Simulation summary

With r2SCAN+rVV10, we obtain for SrAu2GeS4 in P-42_1c, #114 a density of 6.18 g/cm³ and a cohesive energy of 4.05 eV/atom.

With PBE+U, we obtain for FeSbO3 in P4mm a largest atomic moment of 3.58 μB, a magnetisation of 0.00 T and a lead of parallel spins over the best other order of -127 meV per magnetic atom.

Calculations on NaNH2 in Fddd, #70 with r2SCAN+D3 yield a volume of 10.6 Å³ per atom. Experimentally, it has a volume of 11.79 Å³/atom (diffraction).

With r2SCAN, we obtain for LiAuSb in F-43m a resistivity at 300 K of 12.5 μΩ cm.

With r2SCAN+rVV10, we obtain for PbMnCl6 in R-3m a largest atomic moment of 2.87 μB, a magnetisation of 0.00 T and a lead of parallel spins over the best other order of -11 meV per magnetic atom.

With HSE06, we obtain for Ac3AlS6 in Cmc21 a calculated least direct gap of 3.38 eV.

With r2SCAN+rVV10, we obtain for Cs2In3 in I4/mmm, #139 a density of 5.15 g/cm³, an energy above competing phases of -30 meV/atom and a cohesive energy of 2.21 eV/atom.

With r2SCAN+rVV10, we obtain for orthorhombic Li2NiO2 a shear modulus of 58 GPa and a Young's modulus of 149 GPa.

Calculations on a nanosheet of ZrF2 with LDA yield a calculated band gap of 1.46 eV.

With PET-OMAD-S (machine-learned potential), we obtain for fluorite-type PtAl2 in Fm-3m (+4.5% biaxial strain in the (110) plane, other dimensions held) a lowest optical phonon at the zone centre (negative if imaginary) of 186.1 cm⁻¹.

With vdW-DF-C09, we obtain for PbAg2S2 in P-3m1 a mean electron effective mass of 0.14 electron masses.

Calculations on Mg24Al5 in I-43m with PBEsol yield a net magnetic moment of 0.00 μB per atom.